DFT results

V3Mn2ReCo3Pt3 (#2), (100)-plane biaxial strain: +1.5%; PBEsol (remark: doubtful); DOS near E_F (about ±0.4 eV): 0.862 states/eV per atom; spin polarization near the Fermi level: -3.58 %; maximum spin magnetic moment on a single atom: 2.315 μB; strain energy E_s: 8.711 meV/atom; half-trace of the in-plane stress tensor (compression negative): 7.199 GPa
Sc3GeN (#63); r2SCAN; T_c assuming an effective Coulomb repulsion μ* of 0.10: 0.13 K; T_c assuming an effective Coulomb repulsion μ* of 0.16: 0.00 K
ordered ZnSn0.5Si0.5N2 (#31); HSE06; calculated minimum direct band gap: 2.56 eV; calculated E_g (with SOC): 2.56 eV; calculated direct gap E_g,dir with spin-orbit coupling included: 2.56 eV
PdAu2Bi2 (C2/m); r2SCAN; ρ × λ (worst axis): 19.1 ×10⁻¹⁶ Ω m²
Ta3Nb4 (#139); r2SCAN+D3(BJ); cell volume per atom: 17.8 Å³/atom
ordered K1.5Na0.5CuH3 (#164); r2SCAN shifted to the HSE06 gap; RI at 589 nm (polarization ⊥ c): 1.84; refractive index along the c axis at 589 nm: 1.83
ZnRu2O6 (P321); r2SCAN; average Bader charge of Zn: 1.45 e; average Bader charge of Ru: 2.12 e; average Bader charge of O: -0.95 e
Na2Te(110) on a Ge(111) substrate, fit 3; r2SCAN+rVV10; interface separation energy: 0.910 J/m^2; minimum distance across the interface d_min: 2.70 angstrom; interface dipole barrier: -1.51 eV
La2RhPd3Sb4 (#115); r2SCAN; EFG V_zz (La): -1.23 ×10²¹ V/m²; η_Q(La): 0.50; unsigned quadrupole coupling constant (QCC) of La: 6.12 MHz; position of the highest-frequency peak in the lanthanum NQR spectrum: 1.28 MHz; EFG V_zz (Rh): -2.08 ×10²¹ V/m²; η_Q(Rh): 0.00
ZnIn6Ga3 (#14); r2SCAN; cell volume per atom: 23.2 Å³/atom
Ag8Sb5As3S16 (P1); r2SCAN; E above hull: 11 meV/atom; cohesive energy of the solid: 3.08 eV/atom; crystallographic density D_x: 5.21 g/cm3; ΔH_f (incl. SOC): -0.215 eV/atom
SO2 (#41), at 3 gigapascals; PET-OMAD-S+D3(BJ) (machine-learned potential); cell volume per atom: 14.3 Å³/atom; vs lab value: SO2 (Aea2) at ambient pressure: volume = 18.45 Å³/atom (143 K, diffraction)
MgAs2O4 (P42/mbc); r2SCAN; B_0: 63 GPa
ThTlLiSe3 (#63); MACE-MPA-0 (machine-learned potential); enthalpy of formation: -1.30 eV/atom
InTi5Te8 (C2/m); HSE06; calculated bandgap: 0.17 eV
PdPt9Al2 (#123); r2SCAN; total DOS at the Fermi energy calculated with SOC: 0.82 per eV per atom